DFT results

HSE06 hybrid DFT run on MgGa2GeN4 (space group I-42m, No. 121), C on the N site (C_N) finished: (+/0) charge transition level above the VBM = 0.05 eV, (+/0) charge transition level below the CBM = 3.38 eV, (0/-) charge transition level above the VBM = 1.73 eV, (0/-) charge transition level below the CBM = 1.70 eV
LAK run on eta-AuSn4 (space group Ccce, No. 68) finished: ΔHf = 0.2 eV per atom [lab value: AuSn4 (Aea2): formation enthalpy = -39.5 kJ/mol (solution calorimetry)]
r2SCAN meta-GGA run on YCu2ScO2Se2 (space group P4mm, No. 99) finished: r2SCAN-calculated gap in the absence of spin-orbit effects = 1.39 eV
r2SCAN with HSE06 band edges run on ThNF (space group R-3m), C on N's site, in the growth that favours it most finished: E_f(q = 0, EF = E_VBM) = 1.71 eV, E_f(q = -1, EF = E_VBM) = 2.58 eV
r2SCAN meta-GGA run on Ba4SrAu2S7O (space group Cm, No. 8) finished: ΔHf = -1.7 eV per atom
r2SCAN meta-GGA run on (10-10)-oriented TaSi2 contact on (001)-oriented silicon, with boron substituted for silicon at the interface, 1.12×10¹⁴/cm² (remark: a nearly equal site gives another shift; an idealized interface; this method failed its lab check) finished: n-type SBH modulation by the interfacial dopant, relative to the undoped contact = 0.21 eV
r2SCAN meta-GGA run on La2O2Se (space group I4/mmm) finished: conduction-band Fröhlich electron–phonon coupling constant = 2.83, e⁻ polaron binding energy = 110 meV, electron-polaron mass m_pol = 1.8 mₑ, hole polaron coupling constant (Froehlich alpha) = 3.13, hole polaron binding energy = 123 meV
r2SCAN with HSE06 band edges run on BaIn2O4 (space group P21/c), O vacancy, site 4e at 0.09 0.69 0.45, in the growth that favours it most finished: formation energy with the Fermi level at midgap = -1.05 eV
r2SCAN meta-GGA run on Sc2HfSi2 (space group P4/mbm, No. 127) finished: magnetization = 0.058 T, degree of spin polarisation at the Fermi energy = -16 %
r2SCAN meta-GGA run on WCo2Ni (space group I4/mmm) finished: W 5d partial density of states at the Fermi level per eV per W atom = 0.34, Co 3d partial density of states at the Fermi level per eV per Co atom = 0.73, Ni 3d partial density of states at the Fermi level per eV per Ni atom = 0.70
r2SCAN meta-GGA run on NbP2S8 (space group P-4n2, No. 118), temp. 600 K finished: median phonon mean free path for heat conduction = 20 nm, median group velocity of heat-carrying phonons = 1.5 km s⁻¹, median lifetime of heat-carrying phonons = 8.8 ps
r2SCAN meta-GGA run on Sr2Au7Zn12 (space group P-6, No. 174) finished: G-modulus = 21.9 GPa, E = 60.6 GPa, transverse contraction ratio = 0.38, volumetric mass density = 10.3 g/cm3, K = 85.4 GPa, universal elastic anisotropy (AU) = 0.29